We ran DFT (r2SCAN) on ReGaSi in P4/nmm and found that its static dielectric constant is 44.
When C3H4AgN3 in Pna21 is calculated with r2SCAN and r2SCAN+rVV10, the static dielectric constant is 4.
We ran DFT (r2SCAN) on Sr2InTaO6 in C2/m and found that its static dielectric constant is 24.
When Ba1 Bi1 O6 Sb1 Sr1 in No. 2 is calculated with DFT (r2SCAN), the static dielectric constant is 28.
When Cr1 F8 Mn2 Sr1 in No. 65 is calculated with r2SCAN+U and HSE06, the static dielectric constant is 8.
We ran DFT (r2SCAN) on Cd2MgPClI2 in Pm, #6 (cell parameters taken from MgCd2AsClI2) and found that its static dielectric constant is 8.
We ran DFT (r2SCAN) on La2 O9 Si3 in No. 176 and found that its static dielectric constant is 9.
When Au2 F8 Zn1 in No. 14 is calculated with DFT (r2SCAN), the static dielectric constant is 5.
We ran PBEsol+U on Bi1 O14 Ru4 Y3 in No. 166 and found that its static dielectric constant is 26.
We ran DFT (PBEsol) on Au3 Bi2 Cs1 K2 in No. 166 (remark: doubtful) and found that its static dielectric constant is 20.
We ran DFT (r2SCAN) on calcium vanadate fluoride in No. 2 and found that its static dielectric constant is 11.
We ran DFT (PBEsol) on Cd4 Se5 Sn1 in No. 82 (biaxial ε$_{∥}$ = +3%, (001) plane) and found that its static dielectric constant is 13.
When Al2 Ca1 F2 O8 Si2 Sr1 in No. 5 (-2.25% (010) biaxial strain, out-of-plane dimension fixed) is calculated with DFT (PBEsol), the static dielectric constant is 9.
When O9 P2 Si1 V1 in No. 130 is calculated with r2SCAN+U and HSE06, the static dielectric constant is 5.
We ran DFT (r2SCAN) on LiLa2SbO6 in P21/c and found that its static dielectric constant is 21.
When MgCo2S4 in Fd-3m is calculated with DFT (r2SCAN), the static dielectric constant is 12.
We ran r2SCAN and r2SCAN+rVV10 on Cs1 S4 Si1 Tm1 in No. 19 and found that its static dielectric constant is 9.
When Ba2 Cd1 O6 W1 in No. 87 (at a pressure of 6 GPa) is calculated with r2SCAN+D3(BJ)-ATM, the static dielectric constant is 22.
In experiments on Mg2V2O7 (P-1), the static permittivity is 10.5 (polycrystal, microwave dielectric measurement). We ran DFT (r2SCAN) on α-magnesium pyrovanadate and found that its static dielectric constant is 8.
When F6 Fe1 V1 in No. 148 is calculated with r2SCAN+U and HSE06, the static dielectric constant is 7.
We ran DFT (PBEsol) on Ca1 Ge1 Se2 in No. 166 (remark: doubtful) and found that its static dielectric constant is 49.